DFT results

cubic Br6Cs2NaV (Fm-3m, No. 225); r2SCAN+rVV10; ρ: 4.30 g/cm³; cohesive energy: 3.35 eV per atom
tetragonal N3Rb (P4/mmm, No. 123), at p = 12 GPa; PBE0; computed minimum vertical band gap: 5.733 eV
triclinic Li2NbS3 (P-1, No. 2); G0W0@r2SCAN (with r2SCAN's spin-orbit coupling added); computed lowest direct energy gap at the G0W0 level including spin–orbit interaction: 1.10 eV; computed energy difference between the lowest direct and fundamental quasiparticle gaps (G₀W₀ including spin–orbit coupling): 0.10 eV
cubic B3InN4 (P-43m, No. 215), under biaxial strain of +0.75% in the (001) plane; DFT-PBE; electron effective mass m*: 0.92 m_e
tetragonal HfMoN4Ti2 (I-4m2, No. 119); DFT-r2SCAN; lowest zone-center optical phonon frequency (negative if imaginary): -114.6 1/cm
zinc-blende ZnSe (F-43m), at 1 GPa; DFT-PBEsol; polycrystalline shear modulus in the Voigt-Reuss-Hill approximation: 28.70 GPa; aggregate Young's modulus Y (VRH): 75.80 GPa; elastic tensor component C11: 93.88 GPa; elastic tensor component C12: 58.78 GPa; elastic tensor component C44: 39.90 GPa [lab value: ZnSe (F-43m) at ambient pressure: shear modulus 29.1 GPa, Young's modulus 70 GPa, C11 81 GPa (298 K), C12 50.6 GPa (298 K); ZnSe (cubic ZnS structure, F-43m) at ambient pressure: C44 44.1 GPa]
ThCr2Si2-type Co2LaSi2; DFT-PBEsol (remark: without LO-TO splitting); highest optical phonon frequency at Γ: 388 1/cm
tetragonal BaO5PdY2 (P4/mbm, No. 127); TASK; computed energy band gap: 2.71 eV
orthorhombic CuMn2O4 (Imma, No. 74); r2SCAN+U; ρ: 5.25 g/cm³; energy above the lowest-energy combination of other phases: 28 meV/atom [lab value: CuMn2O4 (Fd-3m): density 5270 kg/m³, or 5.27 g/cm³]
CaNiH3 (Pm-3m), element: Ni; r2SCAN, harmonic; minimum optical phonon frequency at q = 0 (r2SCAN, imaginary given as negative): 197 1/cm; r2SCAN wavenumber of the highest optical mode at Γ excluding the non-analytical term: 1179 1/cm; min. cell-doubling phonon freq. (r2SCAN, imaginary as negative): 136 1/cm; r2SCAN most negative phonon frequency (0 if no imaginary modes): 0 1/cm; highest r2SCAN phonon frequency: 1271 1/cm; avg. phonon freq. (DFT, r2SCAN): 649 1/cm
RbAuP (Cmce); r2SCAN+rVV10; total (electronic + ionic) dielectric constant: 9.3
tetragonal OsReSbTi (P4/nmm, No. 129); r2SCAN+rVV10; modulus of elasticity in shear: 121 GPa; Young's modulus (Y): 313 GPa
Rb2PtZn (P-3m1); r2SCAN+rVV10; E_form: -0.10 eV per atom
monoclinic Cs3F4S2Sb (Cm, No. 8); r2SCAN+rVV10; ρ: 3.99 g/cm³; cohesive energy: 3.62 eV per atom
delafossite AgGaO2 (R-3m, No. 166); PET-OMAD-S (machine-learned potential) (remark: without LO-TO splitting); highest optical phonon frequency at Γ: 640 1/cm [lab value: highest zone-centre phonon 674 cm⁻¹ (3-layer polytype, powder, Raman)]
ZnTe (F-43m), -0.8% biaxial strain in the (001) plane; Stillinger-Weber (force field); strain energy per atom: 0.781 meV/atom; average in-plane stress (tensile positive): -0.552 GPa